Calculated properties

At the r2SCAN meta-GGA level, Li3Sc2PaS6 [C2/m, no. 12] shows an unsigned on-site spin magnetic moment (Pa, w/ SOC) of 0.82 μ_B. According to r2SCAN+rVV10, chalcopyrite AgInSe2 [I-42d] has an in-plane electron effective mass m*ab of 0.079 mₑ and an effective electron mass in the c direction of 0.064 mₑ. According to rev-vdW-DF2, NiCuSb2 [P-3m1, no. 164] (-1% biaxial strain in the (11-20) plane) has an average volume per atom of 19.0 Å^3/atom. Experiment gives unstrained NiCuSb2 (P-3m1) a volume of 18.26 Å³/atom (diffraction). According to r2SCAN+U, FeTaO4 [Pna21, no. 33] has an average QTAIM atomic volume of Fe of 7.7 Å3, an average QTAIM atomic volume of Ta of 9.0 Å3 and an average QTAIM atomic volume of O of 12.2 Å3. According to GW (G₀W₀@r2SCAN), Rb2NbF6 [P-3m1, no. 164] has a calculated minimum vertical gap between the valence and conduction bands of 4.39 eV, a calculated band gap with SOC of 4.27 eV, a spectral weight of the quasiparticle peak at the VBM of 0.81 and a QP weight at the CBM of 0.80. According to r2SCAN meta-GGA, Li6Sr3Nb2O11 [Pmma, no. 51] has an rms atomic displacement of lithium per Cartesian direction at 298 K of 0.113 Å, an rms atomic displacement of strontium per Cartesian direction at 298 K of 0.077 Å, an rms atomic displacement of niobium per Cartesian direction at 298 K of 0.063 Å and an rms atomic displacement of oxygen per Cartesian direction at 298 K of 0.086 Å. According to PET-OMAD-S (machine-learned potential), HfTaW2Ge2 [P4mm, no. 99] has an average volume per atom of 16.6 Å^3/atom. According to r2SCAN meta-GGA, P2TeO7 [P-1, no. 2] has a hole effective mass at 8° from [1−11] of 1.6 mₑ, a hole mass 22° off the bc-plane normal of 6.8 mₑ and a hole effective mass at 19° from [011] of 16 mₑ. According to r2SCAN meta-GGA, Y3Co4B4C3 [I4/mmm] has a formation energy from the elements of -0.43 eV/atom. At the r2SCAN+rVV10 shifted to the HSE06 gap level, PrO(NO3) [Aem2, no. 39] shows a n∞ of 1.83, a high-frequency dielectric constant ε∞ of 3.36, an optical constant n at 589 nm of 1.86, a long-wavelength Δn of 0.103, a birefringence (λ = 589 nm) of 0.113 and an Abbe no. of 38. According to r2SCAN meta-GGA, Ce2MgNi2 [P4/mbm, no. 127] has a logarithmic volume derivative of the magnetic moment of 3.94 and a K of 69.1 GPa. At the r2SCAN with spin–orbit coupling level, holes in CuH10C10P2O2I [C2] shows a thermoelectric power (TEP) at 600 K with doping of 1e+18 per cubic centimetre of 662 uV/K, a thermoelectric power (TEP) at 600 K with doping of 1e+19 per cubic centimetre of 463 uV/K, a thermoelectric power (TEP) at 600 K with doping of 1e+20 per cubic centimetre of 263 uV/K and a thermoelectric power (TEP) at 600 K with doping of 1e+21 per cubic centimetre of 47 uV/K. According to r2SCAN+rVV10, the NbIr(110)/TiW(100) [bcc (100)] interface has a work of separation per unit area of 4.90 J/m², a minimum atom–atom distance between film and substrate of 2.46 Å and a CPD of 0.76 eV. At the Boltzmann equation in r2SCAN+rVV10, with S's mass set to 79 level, Zn4TeS3 [R3m, no. 160] (temperature: 300, grain: 20, mass of: S, mass: 79.0) shows a direction-averaged κL (20 nm grains, 300 K, r²SCAN phonon BTE, one element's mass changed) of 3.34 W/m·K. At the r2SCAN meta-GGA level, neptunium-237 Mössbauer spectra of Ba3NpPu2O9 [P-3m1, no. 164] shows a δ(Np) relative to NpAl2 of -12 mm/s. According to PBEsol+D4, Na2Li4PSb [Pmm2] (remark: doubtful: it relaxed to a cell whose proportions differ from the given one's by over 8%) has a formation energy from the elements of -0.51 eV/atom. At the optB86b-vdW level, As at the Ge position in Ni5Al2Ge [C2/m, no. 12] (1 in 4) (remark: doubtful: it includes the strain energy of another functional's geometry) shows a ΔE_sub of 0.47 eV. At the r2SCAN meta-GGA level, Cs4WF10 [I4, no. 79] shows a ΔE_hull of 0.0 meV/atom, a cohesive energy (E_coh) of 4.27 eV/atom, a density of 4.33 g cm⁻³ and a formation energy per atom including spin-orbit coupling of -2.971 eV/atom. According to r2SCAN meta-GGA, iridium-193 Mössbauer spectra of Sr3Ir2In3 [Cmcm, no. 63] has an Ir IS vs. Ir metal of 0.59 mm/s. At the r2SCAN with spin–orbit coupling level, BaSc2Te4 [Cmcm, no. 63] shows a spin-splitting energy ΔE (VB) of 0.00 meV, a linear-in-k valence-band spin-splitting parameter of 0.00 eV Å, an energy separation of the spin-split conduction bands of 0.00 meV and a SOC-induced spin-splitting parameter α (conduction band) of 0.00 eV Å. According to r2SCAN meta-GGA, LaCoAl [C2/m, no. 12] has a ħω_p (intraband, unscreened) of 2.75 eV, a lowest unscreened intraband plasma energy over electric-field directions of 2.18 eV, an energy of the lowest-lying plasmon of 14.25 eV, a fraction of incident sunlight absorbed by an opaque specimen of 46 %, a daylight transmittance of a 10 nm film of 23 % and a hyperbolic window width of 0.00 eV. According to HSE06 hybrid DFT, Y2Ag3BiS6 [C2/m, no. 12] has a calculated band-gap energy of 1.92 eV. At the r2SCAN meta-GGA level, a (010)-oriented surface of Ca2HfRuO6 [Cc, no. 9] shows an E_vac − E_VBM of 4.65 eV. At the r2SCAN with HSE06 band edges level, Cu on La's site in LaCuS2 [P21/c] (in the growth that favours it most) shows an E_form (EF at midgap) of 0.93 eV. At the r2SCAN meta-GGA level, YAB (YAl3(BO3)4) [R32] shows an electronic band gap at 300 K from the r2SCAN meta-GGA of 4.81 eV. Experiment gives it an optical gap of 7.5 eV (ultraviolet transmission cutoff). At the r2SCAN meta-GGA level, a neutral vacant Be site in BeCdSn2P4 [I-4, no. 82] (Be-rich) shows an unrelaxed defect formation energy of 3.31 eV and a change in total magnetic moment of 0.0 μ_B. According to r2SCAN+rVV10 shifted to the HSE06 gap, K2Pa2S5 [Cmce, no. 64] has a n∞ of 3.35, a high-frequency dielectric constant ε∞ of 11.2, an optical constant n at 589 nm of 2.27, a long-wavelength Δn of 1.402, a birefringence (λ = 589 nm) of 0.320 and an optical absorption edge at 1 μm⁻¹ (direct transitions only) of 0.77 eV. According to PET-OMat-S (machine-learned potential), Pb3Si2 [R-3m, no. 166] has a bulk modulus of 38 GPa. According to HSE06 hybrid DFT, In2GaTe3 [P-3m1] (-1% biaxial strain in the (0001) plane) has a density of states within about 0.2 eV of the Fermi energy of 0.407 states/eV per atom. According to r2SCAN+U, CoSc2IrO8 [Cmmm, no. 65] (at 600 K) has a κL of 4.5 W/m·K, a lattice thermal conductivity κl in the absence of isotopic disorder of 4.5 W/m·K, a lattice contribution to the thermal conductivity with 100 nm grains of 3.7 W/m·K, a lattice thermal diffusivity of 1.3 mm²/s, a volumetric heat capacity at constant volume of 3.40 MJ/(m³ K) and a Cv-weighted anharmonic phonon linewidth as % of frequency of 5.2. According to r2SCAN meta-GGA, Hf3Fe2In3 [P-62m, no. 189] has a small-sphere absorption in water over the 400–700 nm range of 13 μm²/μm³ and a small-sphere absorption in water over the 700–1350 nm range of 4.9 μm²/μm³. At the DFT (PBEsol) level, KMg2BO3Cl2 [R32, no. 155] shows a mean high-frequency relative permittivity of 2.251, a mean long-wavelength refractive index of 1.500 and a birefringence (ne − no) of -0.023.